DFT results

BSeF in Amm2, on the lattice of BSF by HSE06+BSE → binding energy of the first direct exciton 1.193 eV, lowest bright exciton energy 2.123 eV
USb in P63/mmc, No. 194, starting prototype: NiAs by PET-OMat-S (machine-learned potential) → atomic volume 29.7 Å^3/atom [experiment: USb (Fm-3m): volume 29.85 Å³/atom (diffraction)]
Ti2MnGa2 in P4/mbm, No. 127 by DFT (r2SCAN) → product of resistivity and electron mean free path along the least favourable axis 21.5 ×10⁻¹⁶ Ω m², degree of spin polarization of the current 5 %
Na2CoCl4 in Pnma, No. 62 by r2SCAN+U → K_0 19 GPa
BaTeCl6 in C2/m, No. 12 by r2SCAN+rVV10 → electron effective mass 0.57 mₑ
Au15AgIn4 in P4/mmm, No. 123, Zn-on-In substitution (Zn_In) (site 2 of 2), substitution level 1/8 by DFT (r2SCAN) → electronic DOS in a window of about ±0.4 eV centered on the Fermi energy 0.315 states/eV per atom
2H-WS2 in P63/mmc, Cl on S's site next to a vacancy of W by DFT (r2SCAN) (remark: Cl_S–v_W(-3) may not be converged; at or just beyond a band edge in HSE06) → (2-/3-) thermodynamic transition level above the valence band edge 1.27 eV
V5S8 in P2/m, No. 10 by DFT (r2SCAN) → K_0 41 GPa
La2Au3Ga2 in Cmcm by DFT (r2SCAN) → electric field gradient V_zz at Ga 5.87 ×10²¹ V/m², asymmetry parameter η of the Ga EFG tensor 0.27, abs(C_Q) for Ga 24.3 MHz, maximum gallium nuclear quadrupole resonance (NQR) frequency 12.3 MHz
La3Ag2In4 in C2/m, No. 12 by DFT (r2SCAN) (remark: metallic, and in good metals electrons carry most of the heat) → bulk-to-shear modulus ratio 1.73, compressional wave velocity 3.76 km s⁻¹, sound velocity v_T (shear mode) 2.15 km s⁻¹, average acoustic velocity 2.39 km s⁻¹, Debye temperature 236 K, lower limit of lattice thermal conductivity 0.50 W/(m·K)
Sr2Pt4Zn3In in P-4m2, No. 115 by DFT (r2SCAN) → atomic volume 20.2 Å^3/atom
Ta2Ni3Ge in P63/mmc, No. 194 by r2SCAN with spin–orbit coupling → spin magnetisation 0.44 T
Pd2SbTe in P-6m2, No. 187 by r2SCAN, intrinsic part, bands filled at 300 K → collinear spin Hall conductivity from r2SCAN with spins parallel to the spin current 379 ħ/e S/cm, r2SCAN SHC 158 ħ/e S/cm
MgZnSe2 in Pmc21 by DFT (r2SCAN) → binding energy E_b of the Frohlich hole polaron 51 meV, large-polaron binding energy for electrons 20 meV
YCo9Ge4 in I4/mcm by DFT (r2SCAN) → E_form -0.17 eV/atom
CsCaCo2Cl8 in P-1 by hybrid DFT (HSE06) → largest absolute integrated magnetization in any Co atomic sphere 2.75 μ_B, largest absolute integrated magnetization in any Cl atomic sphere 0.19 μ_B
ZnAu2O4 in I41/a, No. 88, hole-type charge carriers by r2SCAN with spin–orbit coupling → absolute Seebeck coefficient S(T = 900 K) at doping level N = 1e+18 cm⁻³ 788 μV K⁻¹, absolute Seebeck coefficient S(T = 900 K) at doping level N = 1e+19 cm⁻³ 591 μV K⁻¹, absolute Seebeck coefficient S(T = 900 K) at doping level N = 1e+20 cm⁻³ 392 μV K⁻¹, absolute Seebeck coefficient S(T = 900 K) at doping level N = 1e+21 cm⁻³ 192 μV K⁻¹
Co2Al3 in P-3m1, No. 164, double counting: fixed, bands: pbesol, kelvin: 600 by PBEsol+DMFT at 600 K with a fixed double counting, paramagnetic → DMFT-calculated electronic gap of the paramagnet 0.0 eV, effective mass enhancement from dynamical mean-field theory 1.34, coefficient of the T-linear electronic heat capacity per formula unit in DMFT 13.9 mJ/(mol K²), maximum single-axis long-lived local moment of the paramagnetic phase from DMFT 0.18 μ_B, largest equal-time local moment ⟨m_z²⟩^(1/2) from dynamical mean-field theory (DMFT) 1.34 μ_B
rock-salt PbSe in Fm-3m, electrons by r2SCAN with spin–orbit coupling (remark: The undoped crystal's own electrons and holes change the coefficient by 10 μV/K or more up to 10¹⁸ per cm³ at 300 K, up to 10¹⁹ at 600 K and up to 10¹⁹ at 900 K, and the second set's often at heavier doping and lower temperature too. Those values hang on the gap, and on giving electrons and holes the same relaxation time. r2SCAN usually makes a gap too narrow. HSE06 gives these bands a gap of 0.14 eV) → maximum S²σ/τ at 300 K for abs(S) ≥ 100 μV/K 3.4 ×10¹⁰ W/(m K² s), maximum S²σ/τ at 600 K for abs(S) ≥ 100 μV/K 16 ×10¹⁰ W/(m K² s), maximum S²σ/τ at 900 K for abs(S) ≥ 100 μV/K 46 ×10¹⁰ W/(m K² s)
SrSiO3 in P212121 by DFT (r2SCAN) → m_h* along a 5.1 mₑ, hole mass along the b-axis 5.9 mₑ, hole effective mass along [001] 12 mₑ
TiNb4S8 in P63/mmc, No. 194 by DFT (r2SCAN) → atomic volume 18.3 Å^3/atom
Y2Rh3Ga in R-3m, No. 166 by DFT (r2SCAN) → real part of the dielectric function at 633 nm -1.7, Im(ε) at 633 nm 25
Ti2GaC MAX phase in P63/mmc, -1.5% biaxial strain in the (11-20) plane by DFT (PBEsol) → atomic volume 13.1 Å^3/atom
α′-FeCo by r2SCAN+DMFT at 600 K with a fixed double counting → DMFT magnetic-ion character of the band-edge states (lesser of the two edge values, 0 if there is no gap or a broad band defines it) 0.00 %, average long-lived magnetic moment of the Fe atoms from DMFT 2.37 μ_B